DFT results

r2SCAN+rVV10 run on SrAg₂SiS₄ (I222), (0 0 1)-oriented surface finished: surface energy per unit area = 0.6 J m-2
r2SCAN with HSE06 band edges run on X1-lutetium monosilicate, substitutional magnesium impurity at the lutetium site (Mg(Lu)), crystallographic site 4e, x/a = 0.03, y/b = 0.12, z/c = 0.23 (remark: further charges may be stable) finished: unpaired-electron count n_unp at a net charge of 0 = 1, unpaired-electron count n_unp at a net charge of -1 = 0.00
r2SCAN and r2SCAN+rVV10 run on ZnInAlTe₂Se₂ (P1) (remark: signs depend on the cell's orientation) finished: ionic contribution to the electro-optic coefficient r63 = 1.07 pm/V, ionic contribution to the electro-optic coefficient r52 = 0.16 pm/V, ionic contribution to the electro-optic coefficient r41 = 0.19 pm/V, ionic contribution to the electro-optic coefficient r11 = 0.32 pm/V, ionic contribution to the electro-optic coefficient r53 = 0.40 pm/V, ionic contribution to the electro-optic coefficient r42 = -0.02 pm/V
DFT-r2SCAN run on ScNiCr₂O₆ (R3) finished: DOS near EF (about ±0.2 eV) = 0.449 states/eV per atom, near-EF spin polarization = 100 %, largest on-site spin moment = 2.645 μ_B
r2SCAN+rVV10 run on YPSe₃S (P1̄) finished: stiffness matrix element C24 = -0.8 GPa, stiffness matrix element C25 = 1.5 GPa, stiffness matrix element C26 = -4.8 GPa, stiffness matrix element C34 = 0.9 GPa, stiffness matrix element C35 = -1.0 GPa, stiffness matrix element C36 = 0.2 GPa
r2SCAN+rVV10 run on BaGa2GeSe6 (P1), at 600 K finished: phonon frequency below which 50% of the heat is carried for a grain size of 100 nm = 30 cm⁻¹, phonon frequency below which 90% of the heat is carried for a grain size of 100 nm = 114 cm⁻¹
DFT-r2SCAN run on Sc2Sn3Bi (I41/amd) finished: Im ε_inter at ħω = 3 eV = 18, Im ε_inter at ħω = 5 eV = 8.6
DFT-r2SCAN run on YAgZrS4 (Imma), (110) surface, ending in half a plane of Ag over S finished: mean surface excess energy per unit area = 0.53 J m-2, azimuthally averaged mean surface stress (tensile > 0) = -0.1 N/m
DFT-PBEsol run on Co₈NiPd (P3m1) finished: ΔHf = 0.0 eV atom⁻¹
DFT-r2SCAN run on Sc4Ir3Pt (P4/mmm) finished: average Bader volume per Sc atom = 9.6 Å³, average Bader volume per Ir atom = 24.0 Å³, average Bader volume per Pt atom = 24.3 Å³
DFT-r2SCAN run on dititanium nitride (P3̄m1) finished: ΔHf = -1.4 eV atom⁻¹; vs lab value: Ti2N (P42/mnm): formation enthalpy -397.4 kJ/mol (handbook value quoted as experimental)
DFT-r2SCAN run on V₂Ru₅Rh (I4/mmm) finished: Im ε_inter at ħω = 0.5 eV = 117, Im ε_inter at ħω = 0.75 eV = 70, Im ε_inter at ħω = 1 eV = 67, Im ε_inter at ħω = 1.25 eV = 64, Im ε_inter at ħω = 1.5 eV = 48, Im ε_inter at ħω = 2 eV = 45
DFT-PBEsol run on YAg₂Zn₂ (I4/mmm) finished: volume per atom = 19 A^3/atom
DFT-r2SCAN run on CaZnGeO₄ (Cmcm), temp. 600 K finished: 50% thermal conductivity accumulation frequency = 72 cm⁻¹, 90% thermal conductivity accumulation frequency = 204 cm⁻¹
r2SCAN+rVV10 run on CsRbTiBr6 (P312) finished: in-plane (ab) hole effective mass = 46 m_0, m*h,∥c = 4.3 m_0
PET-OMAD-S (machine-learned potential) run on ordered RhIn₀.₂₅Al₀.₇₅ (P4/mmm), ε_biax = -1% in the (001) plane finished: volume per atom = 14 A^3/atom
a hybrid's calculation of manganese's light (HSE06 ΔSCF on r2SCAN+U's structure, scaled to measurement) run on Mg2GeO4 (Pnma) finished: Eem(Mn²⁺) = 1.898 eV
r2SCAN+rVV10 run on C₄H₂N₅O₆Rb (Pc) finished: shear modulus = 10.1 GPa, elastic modulus (E) = 26.5 GPa, Poisson's ratio = 0.31, ρ_calc = 2.37 g/cm3, bulk modulus = 20.8 GPa, universal anisotropy factor AU = 2.3
r2SCAN+U run on Sr₃CoRhO₆ (C2/c) finished: nearest-neighbour bond length d(Rh–O) = 1.99 Å, nearest-neighbour bond length d(Co–O) = 2.07 Å, nearest-neighbour bond length d(Sr–O) = 2.46 Å
DFT-r2SCAN run on NiAu₃Zn₆ (P2₁/m) finished: Ni 3d projected DOS at the Fermi level (states/eV per Ni atom) = 0.60, Au 5d projected DOS at the Fermi level (states/eV per Au atom) = 0.066, Zn 3d projected DOS at the Fermi level (states/eV per Zn atom) = 0.006
MS0 run on Y₂LuAlO (P4/mmm), under 5 GPa pressure finished: DOS near EF (about ±0.2 eV) = 0.561 states/eV per atom
DFT-PBEsol run on ordered Cs₀.₂₅K₀.₇₅Cl (Cmmm), ε_biax = +1.5% in the (010) plane finished: lowest optical-branch frequency at the BZ center (negative for an imaginary mode) = 45.28 cm⁻¹
DFT-HSE06 run on MgCN2 (P63/mmc), interstitial N finished: (−3/−2) CTL above the VBM = 3.94 eV, (−3/−2) CTL below the CBM = 1.03 eV
DFT-r2SCAN run on Cd6SSe2Te3 (P3m1) finished: reciprocal of the direction-averaged inverse hole effective mass = 0.288 m_0